First-principles data

Compound; Space group; System; lab value; Functional; Remark; Result
MgNiGe2O6; No. 146; element: O; -; harmonic phonons in HSE06 (as a correction to r2SCAN's, with PBEsol+U's Born charges); -; "upper-to-lower edge frequency ratio of the lowest phonon band gap (HSE06, 1 if no gap) 1; ZPE (HSE06) 78.0 meV atom⁻¹; vibrational entropy at 298 K (HSE06) 145 J/(mol K); lattice heat capacity at 298 K from HSE06 harmonic phonons 177 J/(mol K); HSE06 oxygen phonon band center 510 cm^-1; HSE06 mean force constant of O 268 N/m"
AlVO4; No. 20; element: V; -; harmonic phonons in HSE06 (as a correction to r2SCAN's); -; "upper-to-lower edge frequency ratio of the lowest phonon band gap (HSE06, 1 if no gap) 1.08; ZPE (HSE06) 84.0 meV atom⁻¹; vibrational entropy at 298 K (HSE06) 118.8 J/(mol K); lattice heat capacity at 298 K from HSE06 harmonic phonons 102.0 J/(mol K); mean vibration frequency ⟨ω⟩ of vanadium atoms at the HSE06 level 455 cm^-1; HSE06 mean force constant of V 913 N/m"
Cs2Mg3W4O16; I-42d; element: Mg; -; harmonic phonons in HSE06 (as a correction to r2SCAN's); relaxed again to an a axis 8% longer than its try's; "upper-to-lower edge frequency ratio of the lowest phonon band gap (HSE06, 1 if no gap) 1.27; ZPE (HSE06) 67.8 meV atom⁻¹; vibrational entropy at 298 K (HSE06) 720 J/(mol K); lattice heat capacity at 298 K from HSE06 harmonic phonons 468 J/(mol K); mean vibration frequency ⟨ω⟩ of magnesium atoms at the HSE06 level 364 cm^-1; HSE06 mean force constant of Mg 215 N/m"
MgPd3O6; Cmmm; element: Mg; -; harmonic phonons in HSE06 (as a correction to r2SCAN's); -; "upper-to-lower edge frequency ratio of the lowest phonon band gap (HSE06, 1 if no gap) 1; ZPE (HSE06) 77.4 meV atom⁻¹; vibrational entropy at 298 K (HSE06) 156 J/(mol K); lattice heat capacity at 298 K from HSE06 harmonic phonons 177 J/(mol K); mean vibration frequency ⟨ω⟩ of magnesium atoms at the HSE06 level 234 cm^-1; HSE06 mean force constant of Mg 90 N/m"
paratellurite (TeO2); -; element: O; standard entropy = 17.7 cal/(mol K) (298 K), heat capacity = 63.9 J/(mol K) (298 K); harmonic phonons in HSE06 (as a correction to r2SCAN's); -; "upper-to-lower edge frequency ratio of the lowest phonon band gap (HSE06, 1 if no gap) 1.46; ZPE (HSE06) 61.1 meV atom⁻¹; vibrational entropy at 298 K (HSE06) 70.2 J/(mol K); lattice heat capacity at 298 K from HSE06 harmonic phonons 59.1 J/(mol K); HSE06 oxygen phonon band center 403 cm^-1; HSE06 mean force constant of O 200 N/m"
Be3SiO5; No. 2; -; -; harmonic phonons in HSE06 (as a correction to r2SCAN's); -; "upper-to-lower edge frequency ratio of the lowest phonon band gap (HSE06, 1 if no gap) 1; ZPE (HSE06) 111.8 meV atom⁻¹; vibrational entropy at 298 K (HSE06) 82.8 J/(mol K); lattice heat capacity at 298 K from HSE06 harmonic phonons 121.5 J/(mol K)"
Li2O2; No. 58; element: Li; "Li2O2 (P63/mmc): heat capacity = 70.67 J/(mol K) (298 K); Li2O2 (hexagonal, P63/mmc): standard entropy = 58.2 J/(mol K) (298 K)"; harmonic phonons in HSE06 (as a correction to r2SCAN's); -; "upper-to-lower edge frequency ratio of the lowest phonon band gap (HSE06, 1 if no gap) 1.41; ZPE (HSE06) 75.9 meV atom⁻¹; vibrational entropy at 298 K (HSE06) 62.0 J/(mol K); lattice heat capacity at 298 K from HSE06 harmonic phonons 72.4 J/(mol K); mean vibration frequency ⟨ω⟩ of lithium atoms at the HSE06 level 423 cm^-1; HSE06 mean force constant of Li 80 N/m"
β-MgH2; No. 205; -; MgH2 (P42/mnm): standard entropy = 31.09 J/(mol K) (298.15 K), heat capacity = 35.4 J/(mol K) (298.15 K, evaluated compilation); harmonic phonons in HSE06 (as a correction to r2SCAN's); -; "upper-to-lower edge frequency ratio of the lowest phonon band gap (HSE06, 1 if no gap) 1.19; ZPE (HSE06) 137.6 meV atom⁻¹; vibrational entropy at 298 K (HSE06) 31.8 J/(mol K); lattice heat capacity at 298 K from HSE06 harmonic phonons 34.5 J/(mol K)"
LiCuS2; No. 58; element: Cu; -; harmonic phonons in HSE06 (as a correction to r2SCAN's); -; "upper-to-lower edge frequency ratio of the lowest phonon band gap (HSE06, 1 if no gap) 1.08; ZPE (HSE06) 41.0 meV atom⁻¹; vibrational entropy at 298 K (HSE06) 113.2 J/(mol K); lattice heat capacity at 298 K from HSE06 harmonic phonons 89.2 J/(mol K); mean vibration frequency ⟨ω⟩ of copper atoms at the HSE06 level 196 cm^-1; HSE06 mean force constant of Cu 212 N/m"
CuZnGePN4; No. 82; -; -; harmonic phonons in HSE06 (as a correction to r2SCAN's); -; "upper-to-lower edge frequency ratio of the lowest phonon band gap (HSE06, 1 if no gap) 1.11; ZPE (HSE06) 86.6 meV atom⁻¹; vibrational entropy at 298 K (HSE06) 130.4 J/(mol K); lattice heat capacity at 298 K from HSE06 harmonic phonons 132.0 J/(mol K)"
YVO4; I41/amd; element: O; heat capacity = 104 J/(mol K) (single crystal, 300 K); harmonic phonons in HSE06 (as a correction to r2SCAN's); -; "upper-to-lower edge frequency ratio of the lowest phonon band gap (HSE06, 1 if no gap) 1.5; ZPE (HSE06) 73.5 meV atom⁻¹; vibrational entropy at 298 K (HSE06) 114.0 J/(mol K); lattice heat capacity at 298 K from HSE06 harmonic phonons 109.8 J/(mol K); HSE06 oxygen phonon band center 438 cm^-1; HSE06 mean force constant of O 252 N/m"
SnV2O6; No. 136; element: O; -; harmonic phonons in HSE06 (with PBEsol+U's Born charges); -; "upper-to-lower edge frequency ratio of the lowest phonon band gap (HSE06, 1 if no gap) 1; ZPE (HSE06) 74.0 meV atom⁻¹; vibrational entropy at 298 K (HSE06) 145.8 J/(mol K); lattice heat capacity at 298 K from HSE06 harmonic phonons 163.8 J/(mol K); HSE06 oxygen phonon band center 464 cm^-1; HSE06 mean force constant of O 233 N/m"
cubic Be3N2; -; -; standard entropy = 8.2 cal/(mol K) (α, 298 K), heat capacity = 15.43 cal/(mol K) (298.15 K); harmonic phonons in HSE06 (as a correction to r2SCAN's); -; "upper-to-lower edge frequency ratio of the lowest phonon band gap (HSE06, 1 if no gap) 1.03; ZPE (HSE06) 119.4 meV atom⁻¹; vibrational entropy at 298 K (HSE06) 31.5 J/(mol K); lattice heat capacity at 298 K from HSE06 harmonic phonons 61.0 J/(mol K)"
SrCaV4O8; No. 5; element: Sr; -; harmonic phonons in HSE06 (with PBEsol+U's Born charges); -; "upper-to-lower edge frequency ratio of the lowest phonon band gap (HSE06, 1 if no gap) 1; ZPE (HSE06) 67.0 meV atom⁻¹; vibrational entropy at 298 K (HSE06) 238 J/(mol K); lattice heat capacity at 298 K from HSE06 harmonic phonons 269 J/(mol K); mean vibration frequency ⟨ω⟩ of strontium atoms at the HSE06 level 173 cm^-1; HSE06 mean force constant of Sr 182 N/m"
AcFeO3; Imma; element: O; -; harmonic phonons in HSE06 (as a correction to r2SCAN's, with PBEsol+U's Born charges); -; "upper-to-lower edge frequency ratio of the lowest phonon band gap (HSE06, 1 if no gap) 1.1; ZPE (HSE06) 54.8 meV atom⁻¹; vibrational entropy at 298 K (HSE06) 119.0 J/(mol K); lattice heat capacity at 298 K from HSE06 harmonic phonons 102.5 J/(mol K); HSE06 oxygen phonon band center 373 cm^-1; HSE06 mean force constant of O 154 N/m"
SrPd3O4; No. 223; element: Sr; -; harmonic phonons in HSE06 (as a correction to r2SCAN's); -; "upper-to-lower edge frequency ratio of the lowest phonon band gap (HSE06, 1 if no gap) 1.22; ZPE (HSE06) 60.7 meV atom⁻¹; vibrational entropy at 298 K (HSE06) 163.2 J/(mol K); lattice heat capacity at 298 K from HSE06 harmonic phonons 158.4 J/(mol K); mean vibration frequency ⟨ω⟩ of strontium atoms at the HSE06 level 169 cm^-1; HSE06 mean force constant of Sr 165 N/m"
SrRh2O4; No. 62; element: Sr; -; harmonic phonons in HSE06 (as a correction to r2SCAN's); -; "upper-to-lower edge frequency ratio of the lowest phonon band gap (HSE06, 1 if no gap) 1.08; ZPE (HSE06) 70.2 meV atom⁻¹; vibrational entropy at 298 K (HSE06) 119.0 J/(mol K); lattice heat capacity at 298 K from HSE06 harmonic phonons 130.2 J/(mol K); mean vibration frequency ⟨ω⟩ of strontium atoms at the HSE06 level 168 cm^-1; HSE06 mean force constant of Sr 162 N/m"
Si4B12O13; No. 164; -; -; harmonic phonons in HSE06 (as a correction to r2SCAN's); -; "upper-to-lower edge frequency ratio of the lowest phonon band gap (HSE06, 1 if no gap) 1.06; ZPE (HSE06) 123.3 meV atom⁻¹; vibrational entropy at 298 K (HSE06) 290 J/(mol K); lattice heat capacity at 298 K from HSE06 harmonic phonons 365 J/(mol K)"